Mn3Sn2 (Pnma) (+1.8% shear strain between [100] and [010]) was studied in r2SCAN, where its magnetic moment per atom equals 2.1 μ_B/atom.
As measured, GeS0.25Se0.75 (alloy, Pnma) has a band gap of 1.27 eV (nanostructure, diffuse reflectance). monoclinic Ge4SSe3 (No. 6) (+2% uniaxial strain along [010]) was studied in PBE0, where its theoretical energy band gap equals 2.3 eV.
Within r2SCAN, Ca2IrCu2 (C2/c) is found to have an ε′(633 nm) of -0.59 and a dielectric loss factor ε″ at 633 nm wavelength of 17.
Within r2SCAN+rVV10 with HSE06 band edges, interstitial S in Bi2TeS2 (R3m) (in the growth that favours it most) (remark: further charges may be stable) is found to have a formation energy E_f of the defect with charge +2 for a Fermi level at the top of the valence band of 0.62 eV, a formation energy E_f of the defect with charge +1 for a Fermi level at the top of the valence band of 1.16 eV, a formation energy E_f of the defect with charge 0 for a Fermi level at the top of the valence band of 1.33 eV and a formation energy E_f of the defect with charge -2 for a Fermi level at the top of the valence band of 4.49 eV.
Within r2SCAN+rVV10, monoclinic Au2TlBi2 (No. 12) is found to have a heat of formation of 0.0 eV atom⁻¹.
Experiment gives Na2WO4 (Fd-3m) a formation enthalpy of -1544.7 kJ/mol (single crystal, 298.15 K, solution calorimetry). Within r2SCAN, Na2WO4 (I-42m) is found to have a heat of formation of -2.3 eV atom⁻¹.
Within r2SCAN, a small electron polaron in kesterite Ag2ZnSiSe4 (remark: no self-trapped carrier was found) is found to have a polaron binding energy of 0.00 eV.
the Ba3SnO(100)/Cu(100) interface, lattice match 2 was studied in r2SCAN+rVV10, where its work of separation per unit area equals 1.66 J/m^2, its minimum interfacial distance equals 3.04 angstrom and its interfacial contact potential equals -1.99 eV.
Within TASK, orthorhombic barium cerate (No. 62) is found to have a theoretical E_g,dir^TASK − E_g,fund^TASK of 0.00 eV.
Within r2SCAN with spin–orbit coupling, trigonal Fe2Ga3 (No. 164) is found to have a magnetocrystalline anisotropy constant of 1.11 MJ/m³.
Within r2SCAN+rVV10, ErHCl (R-3m) is found to have a D(E_F) of 0.15 per eV per atom.
Within r2SCAN, hexagonal Hf6IrGa2 (No. 189) is found to have an occupation n_5d per Hf atom of 3.0, a centroid of the occupied Hf 5d PDOS (E_F = 0) of -1.79 eV, an occupation n_5d per Ir atom of 7.9, a centroid of the occupied Ir 5d PDOS (E_F = 0) of -3.61 eV, an occupation n_4s per Ga atom of 1.1 and a centroid of the occupied Ga 4s PDOS (E_F = 0) of -6.53 eV.
Within r2SCAN+rVV10, trigonal Sr3La2Pt4Zn2 (No. 164) is found to have a L* value of 77, a CIELAB red-green coordinate a* of -3, a CIELAB yellow-blue coordinate b* of 15 and a C* of 16.
Within HSE06 with spin–orbit coupling, RhPSe (P213) is found to have a thermoelectric power of the undoped crystal at 900 K with density-of-states scattering of 918 uV/K.
monoclinic CdPbAsSb (No. 9) was studied in PBEsol (remark: without LO-TO splitting), where its highest Γ-point phonon frequency equals 196 1/cm.
Within r2SCAN with spin–orbit coupling, p-type transport in monoclinic NbSe2Br2 (No. 12) (remark: The undoped crystal's own electrons and holes change the coefficient by 10 μV/K or more up to 10¹⁹ per cm³ at 900 K, and the second set's often at heavier doping and lower temperature too. Those values, of which some even have their sign reversed, hang on the gap, and on giving electrons and holes the same relaxation time. r2SCAN usually makes a gap too narrow. HSE06 gives these bands a gap of 1.73 eV) is found to have a 600 K Seebeck coefficient when doped to 1e+18 carriers per cubic centimeter of 714 uV/K, a 600 K Seebeck coefficient when doped to 1e+19 carriers per cubic centimeter of 518 uV/K, a 600 K Seebeck coefficient when doped to 1e+20 carriers per cubic centimeter of 320 uV/K and a 600 K Seebeck coefficient when doped to 1e+21 carriers per cubic centimeter of 129 uV/K.